With DFT (r2SCAN), we obtain for AgBiS2 (P4mm) a volume of 23.3 Å³/atom. In the lab, AgBiS2 (P-3m1) shows a volume of 22.79 Å³/atom (diffraction). With DFT (r2SCAN), we obtain for ZnPtO2 (P42/mmc) a volume of 12.4 Å³/atom. Calculations on AgCa (No. 221) with HISS yield a volume of 26.7 Å³/atom. When AgCa (Cmcm) is measured, the volume is 27.05 Å³/atom (diffraction). Calculations on Cu2Y3GdO8 (No. 38) with DFT (r2SCAN) yield a volume of 12.4 Å³/atom.